First-principles data

## cubic CaF2 [Fm-3m], under uniaxial strain of +0.5% in the [001] direction
PET-MAD-S 1.6 (machine-learned potential) results
isotropic average of the lattice thermal conductivity tensor at 300 K: 8.550 W/(m·K)
lattice thermal conductivity perpendicular to the c axis at 300 K: 8.338 W/(m·K)
κL,c(300 K): 8.973 W/(m·K)
isotropic average of the lattice thermal conductivity tensor at 300 K in the absence of isotopic disorder: 8.587 W/(m·K)
lab value: unstrained CaF2 (Fm-3m): thermal conductivity 10.1 W/(m K) (300 K); unstrained CaF2 (fluorite, Fm-3m): thermal conductivity 10 W/(m K) (273 K)